[r²SCAN] MgRh3 (space group Imm2): ρ = 9.79 g/cm^3, energy relative to competing phases = -11 meV/atom, atomization energy per atom = 4.77 eV atom⁻¹, total density of states (TDOS) at E_F = 0.60 per eV per atom
[GGA-PBE] B1 plutonium monosulfide: magnetic moment per atom = 2.85 Bohr magnetons per atom
[GW (G0W0 from PBE)] zinc-blende ZnS, under biaxial strain of +3% in the (001) plane, other dimensions fixed: theoretical lowest direct band-gap energy E_dir = 3.023 eV; vs expt.: unstrained ZnS (zincblende, F-43m): band gap 3.54 eV (300 K, direct)
[r²SCAN] tetragonal BFN (Ba2FeNbO6) (space group P4/mmm, No. 123), FM ordering: average DOS within approximately ±0.4 eV of the Fermi level = 0.108 states/eV per atom, spin polarization near E_F = -43.57 %, maximum site-projected spin moment = 4.025 μ_B
[GGA-PBEsol] trigonal ZrSiC2 (space group P3m1, No. 156): min. optical phonon freq. at Γ (imag. as negative) = 165.5 cm-1
[r²SCAN+D4] willemite-II silicon nitride, neutral H interstitial defect, N-rich limit, 28-atom supercell (remark: doubtful: it includes the strain energy of another functional's geometry): energy of formation = 3.70 eV
[r²SCAN] CsAlTeSe (space group Immm): magnetic moment per atom = 0.00 Bohr magnetons per atom
[an optimally tuned hybrid (PBE-based)] monoclinic lithium tellurite (Li2TeO3) (space group C2/c, No. 15): optimally tuned α_SR = 28.6 %, spatial spread of the Wannier orbital on which the hybrid functional is tuned = 0.98 Å²
[HSE] monoclinic rubidium diuranate (Rb2U2O7) (space group P2_1/c, No. 14): theoretical VBM–CBM gap = 3.64 eV
[r²SCAN, of the electrons alone, at long wavelengths] Cs4MgGe3Cl12 (space group R3m): optical birefringence = 0.020, refractive index = 1.929
[r²SCAN+rVV10] monoclinic Si2SBr2 (space group C2/m, No. 12): atomic volume = 28.4 Å^3/atom
[r²SCAN+rVV10] tetragonal Tl2Cu2HfTe4 (space group P4_2/mcm, No. 132): magnetic moment per atom = 0.00 Bohr magnetons per atom
[PET-OMAD-S (machine-learned potential)] zinc-blende Sn0.5Ge0.5, under biaxial strain of +3% in the (001) plane, other dimensions fixed: elastic strain energy = 16.21 meV/atom, mean in-plane stress σ_∥ (positive = tensile) = 2.888 GPa
[r²SCAN+rVV10] triclinic W2NCl8 (space group P-1, No. 2) (remark: the magnetic order is undecided): max. atomic moment = 0.20 μ_B, saturation magnetization = 0.04 T, energy gain of the FM state over the most stable alternative spin configuration = 1 meV per magnetic atom
[GGA-PBEsol] tetragonal manganese orthogermanate (Mn2GeO4) (space group I-42d, No. 122): ρ = 4.58 g/cm^3; vs expt.: Mn2GeO4 (δ, Sr2PbO4 type, Pbam): density 5.68 g/cm³ (X-ray density)
[GGA-PBEsol] fcc Ca (space group Fm-3m): unit-cell parameter a = 5.455 Å, ρ = 1.639 g/cm^3, ⟨d_NN⟩ = 3.858 Å; vs expt.: a = 5.582 Å (face-centered cubic, 298 K), density 1550 kg/m³ (α fcc, 298 K)
[r²SCAN] rhombohedral scandium chromate (Sc2Cr3O12) (space group R-3, No. 148): atomic volume = 17.1 Å^3/atom
[GGA-PBE] barium metal-I: c44 = 10.42 GPa, isotropic Poisson ratio (VRH) = 0.233, polycrystalline P-wave velocity = 2.133 km s⁻¹, isotropic aggregate V_S = 1.259 km s⁻¹, θ_D from elastic constants = 104.3 K; vs expt.: C44 9.5 GPa (300 K, inelastic neutron scattering), Poisson's ratio 0.276 (bcc (A2)), longitudinal speed of sound 2080 m/s (295 K), transverse speed of sound 1.28 km/s, Debye temperature 110.5 K (0 K)
[GGA-PBE] tetragonal Eu2AlTaO6 (space group I4/m, No. 87): enthalpy of formation = -3.02 eV atom⁻¹
[GGA-PBEsol] hcp technetium (space group P6_3/mmc, No. 194): atomic volume = 14.0 Å^3/atom; vs expt.: volume 14.30 Å³/atom (diffraction)
[AM05] B2 AuZn (space group Pm-3m): average DOS within approximately ±0.2 eV of the Fermi level = 0.227 states/eV per atom, Fermi velocity averaged over the Fermi surface = 14.99 10⁵ m/s
[r²SCAN] monoclinic CuMnCl4 (space group C2/c, No. 15): max. atomic moment = 4.40 μ_B, saturation magnetization = 0.00 T, energy gain of the FM state over the most stable alternative spin configuration = -7 meV per magnetic atom
[PW91] antifluorite lithium selenide: theoretical lowest direct band-gap energy E_dir = 3.323 eV
[PET-OMAD-S (machine-learned potential)] orthorhombic Ca2Pd2Cd (space group Immm, No. 71): Hill shear modulus = 25.39 GPa, E_VRH = 67.36 GPa, isotropic Poisson ratio (VRH) = 0.326, polycrystalline P-wave velocity = 4.012 km s⁻¹, isotropic aggregate V_S = 2.037 km s⁻¹, θ_D from elastic constants = 242.6 K